DFT results

| crystal | symmetry | system | functional | remark | result | lab value |
|---|---|---|---|---|---|---|
| non-crystalline hafnium zirconium niobium silicon oxide (Hf0.51Zr0.23Nb0.18Si0.08O2.09) | - | - | r2SCAN with HSE06's shift | a learned potential made the glass | computed E_g (Tauc) 4.552 eV; real part of the refractive index at 633 nm 2.101 | - |
| AlH3 | R-3c | - | BLYP | - | computed band gap E_g 1.18 eV | optical gap 3.72 eV (powder, UV-vis diffuse reflectance absorption edge) |
| hafnium tin sulfide (Hf4SnS8) | R-3m, no. 166 | - | r²SCAN | - | ε_2 at 3 eV excluding the intraband (Drude) term 11; ε_2 at 5 eV excluding the intraband (Drude) term 5.8 | - |
| C10H12FeN6O2PdS4 | P-1, no. 2 | (10-1) facet, N (out of CHN) termination above a half layer of H, a half layer of C, H, C, H (out of CHN), HS and O and, on the other side, H termination above CN (out of CHN), N, 2 H, a half layer of C, 2 C, a half layer of H, H, C, N, CH (out of CHN) and HS | r2SCAN+rVV10 | - | surface energy averaged over both terminations 0.27 J m⁻²; directionally averaged mean tensile surface stress f 0.0 N/m | - |
| CdCuAgSiS4 | I-4, no. 82 | N-for-S substitution, in the growth that favours it most | r2SCAN with HSE06 band edges | further charges may be stable | E_f(q = 0, E_F = E_VBM) 2.77 eV; E_f(q = -1, E_F = E_VBM) 3.53 eV | - |
| alpha-zinc metaphosphate | - | one oxygen and one phosphorus atom with their lattice sites swapped, charge: 0 | r²SCAN | ends as another defect, in which an exchanged atom lies far from the site that it was given | antisite pair formation energy (nearby sites) 10.82 eV | - |
| Tl2FeRhO6 | R3 | - | r2SCAN+U | - | total magnetic moment per atom 0.00 μ_B/atom | - |
| Co-Pt-Al compound CoPt3Al2 | P4mm, no. 99 | - | MACE-MPA-0 (machine-learned potential) | - | compression modulus 173 GPa | - |
| strontium rhodium germanide (Sr2Rh3Ge5) | Ibam, no. 72 | - | r²SCAN | - | L* (CIELAB colour) 75; CIELAB red-green coordinate a* 0.00; color parameter b* 7; C*_ab 7 | - |
| La-Ni-Ru compound La3Ni7Ru2 | R-3m, no. 166 | - | r²SCAN | - | N(E_F) 0.52 per eV per atom | - |
| copper gold indium sulfide (CuAuIn2S4) | Fmm2, no. 42 | Cr-for-Cu substitution | r2SCAN with HSE06 band edges | - | (2+/+) CTL above the VBM 0.36 eV; (2+/+) CTL below the CBM 1.39 eV; (+/0) CTL above the VBM 1.30 eV; (+/0) CTL below the CBM 0.45 eV | - |
| potassium thorium chloride (K2ThCl6) | P21/c, no. 14 | - | r2SCAN+rVV10 shifted to the HSE06 gap | - | direct absorption edge (α = 1 μm⁻¹) 6.80 eV; computed E_onset − E_g 0.20 eV; direct absorption edge (α = 10 μm⁻¹) 6.85 eV; 589 nm absorption coefficient due to k-conserving transitions 0.00 per μm; maximum theoretical PV efficiency for a 0.5-micrometer-thick absorber (direct absorption only) 0.0 % | - |
| Y2Pt4PbGa | P312 | - | PBEsol | - | computed band gap E_g 0.00 eV | - |
| In2Li2SiSe6 | Cc, no. 9 | - | HSE06 | - | computed smallest direct gap 2.46 eV; computed band-gap energy (incl. SOC) 2.42 eV | optical gap 2.54 eV (at an unstated temperature), band gap 2.54 eV (powder) |
| KAsP2O8 | R-3, no. 148 | - | r²SCAN | - | electron effective mass in the ab plane 1.2 m_0; electron effective mass along c 1.7 m_0 | - |
| C10H9N3O3 | P-1, no. 2 | - | r2SCAN+rVV10 | - | m_e* at 19° from [110] 1.9 m_0; m_e* at 8° from [1−10] 4.2 m_0; electron effective mass in a direction tilted 2 degrees from the perpendicular to the ab plane 20 m_0 | - |
| Cs8Pb7ZnO12 | R3 | - | r2SCAN+rVV10 | - | atomic volume 25.9 Å^3/atom | - |
| cesium thallium aluminum hydride (Cs2TlAlH6) | Fm-3m, no. 225 | - | r²SCAN | - | computed direct band gap with SOC 1.72 eV | - |
| Pd7As2Se2 | C2/m, no. 12 | - | r²SCAN | - | orbital-resolved DOS at E_F for Pd 4d (eV⁻¹ per Pd atom) 0.28; orbital-resolved DOS at E_F for As 4s (eV⁻¹ per As atom) 0.068; orbital-resolved DOS at E_F for As 4p (eV⁻¹ per As atom) 0.33; orbital-resolved DOS at E_F for Se 4p (eV⁻¹ per Se atom) 0.46 | - |
| Sc-Ti-Pd-Al compound ScTiPd4Al2 | P4/mmm, no. 123 | - | r²SCAN | - | G-modulus 44.9 GPa; modulus of elasticity in tension 123 GPa; Poisson's ratio σ 0.37; ρ 7.69 g/cc; bulk modulus (K) 155 GPa; universal anisotropy index A^U 0.83 | - |
| Mg-Hf-Zn compound Mg3HfZn4 | I4/mmm, no. 139 | - | r²SCAN | - | free-carrier plasma energy without interband screening 4.65 eV; lowest plasmon energy ħω_pl 12.90 eV; localised surface plasmon Q factor (−ε_1/ε_2) for 633 nm light 0.28; solar absorptance at zero transmittance 37 %; visible transmittance T_vis at a film thickness of 10 nm 20 %; spectral extent of optical hyperbolicity 0.00 eV | - |
| W-Co-Rh compound W2CoRh | I4/mmm, no. 139 | - | r²SCAN | - | EFG V_zz (Rh) -2.60 ×10²¹ V/m²; asymmetry parameter of the electric field gradient at Rh 0.00 | - |
| byströmite (magnesium antimonate) | - | - | r2SCAN+U+rVV10 | - | ρ 6.03 g/cc; energy relative to the most stable decomposition products -138 meV atom⁻¹ | density 5.7 g/cm³ (bystromite, natural mineral) |
| Ca2Pd2P | C2/c | - | r²SCAN | - | 4d orbital population per Pd atom (occupied states) 9.5; centroid of the occupied Pd 4d PDOS (E_F = 0) -3.10 eV; 3p orbital population per P atom (occupied states) 4.3; centroid of the occupied P 3p PDOS (E_F = 0) -3.35 eV | - |
| B6N5P | Pmm2, no. 25 | - | PBEsol | - | compression modulus 320 GPa | - |
| BeTe0.246Se0.754 | F-43m, no. 216 | randomly substituted solid solution | HSE06 | - | computed band gap E_g 3.07 eV | - |
| mercury zinc sulfide (HgZnS2) | Pmc21, no. 26 | at 300 K | r²SCAN | - | lattice contribution to the thermal conductivity along a within one grain of size 100 nm 2.2 W/m-K; intragranular κ_lat along the b axis (grain size 100 nm) 0.75 W/m-K; c-axis lattice thermal conductivity of a single 100 nm grain 1.0 W/m-K | - |
| C11H10O2 | P21 | - | r2SCAN+rVV10 | - | average QTAIM charge of C 0.12 e; average QTAIM charge of H 0.11 e; average QTAIM charge of O -1.20 e | - |
| zinc oxide | - | migration of the La interstitial, 3+ charge state | HSE06 | In r2SCAN a form with the displaced host atom further from the guest, or the host further rearranged, lies up to 0.5 eV below the lowest compact form | migration barrier in all three dimensions 1.27 eV | - |
| Tl3GdI6 | C2 | - | r2SCAN+rVV10 | - | average Bader volume of Tl 33.3 Å3; average Bader volume of Gd 18.5 Å3; average Bader volume of I 52.1 Å3 | - |
| Ti-Ta-Ni-Al compound Ti2TaNi2Al5 | P4/mbm, no. 127 | (101) facet, 3.6 Å film | r²SCAN | - | ⟨d_NN⟩ 2.454 Å; height difference between the highest and lowest nuclei in the film 3.331 Å; closest atom–atom distance 2.365 Å | - |
| iron silicide (Fe6Si) | R-3m, no. 166 | (0001) facet, a half layer of Si termination above Fe | r²SCAN | - | specific surface energy 2.36 J m⁻² | - |